Computed values

- strontium molybdate (C2/c, #15): DFT-r2SCAN calculated smallest direct gap 3.246 eV
- SbNS2Cl6 (Immm, #71): DFT (LDA) calculated smallest direct gap 1.537 eV
- BiSb3S4Te2 (Cm, #8), +1% uniaxial deformation along [010]: HISS calculated smallest direct gap 1.057 eV
- Rb2LiBi (Cmcm), +1% biaxial strain in the (001) plane: DSH calculated smallest direct gap 1.380 eV
- Cd3Hg3SSe5 (P3m1, #156): DFT-HSE06 calculated smallest direct gap 0.546 eV
- ZrLi2Na2O4 (C2/m, #12): DFT-HSE06 calculated smallest direct gap 5.095 eV
- Cd4S2SeTe (P-4m2, #115): revTPSS calculated smallest direct gap 0.670 eV
- silver aluminum sulfide (P3m1, #156): DFT-HSE06 calculated smallest direct gap 2.964 eV [experimental value: AgAlS2 (I-42d): band gap 3.13 eV (single crystal, room-temperature gap)]
- RbInP (C2/m), (010) surface, 6.2 Å film: DFT-PBEsol calculated smallest direct gap 0.450 eV
- Al4N3P (Pm, #6): HISS calculated smallest direct gap 2.091 eV, hole effective mass (harmonic mean over directions) 0.381 m_e, Hill shear modulus 98.07 GPa, Hill Young's modulus E_H 246.8 GPa, Poisson's ratio (Voigt–Reuss–Hill average) 0.258, empirically estimated Vickers hardness 14.81 GPa
- BiO2 (C2/c), +1% uniaxial strain along [001]: DFT-HSE06 calculated smallest direct gap 2.308 eV, strain energy -0.259 meV/atom, uniaxial tensile stress (negative in compression) 1.339 GPa [experimental value: unstrained BiO2 (C2/c): optical gap 2.0 eV (at an unstated temperature)]
- MoWCd2N4 (P-6m2, #187), cell parameters taken from Zn2WMoN4: DFT-HSE06 calculated smallest direct gap 2.208 eV
- O2BrF (Cc), at 1 GPa: HSE06+D3 calculated smallest direct gap 4.398 eV
- Pb2ScLiO6 (R3, #146), -0.8% uniaxial deformation along [11-20]: DFT-HSE06 calculated smallest direct gap 2.275 eV
- C2Cl6Se (P21/m, #11), pressure: 3 GPa: GW (G0W0@r2SCAN) calculated smallest direct gap 3.279 eV
- CuCsSe (Cmcm, #63), (100) face, 10.9 Å thin film: mBEEF calculated smallest direct gap 1.313 eV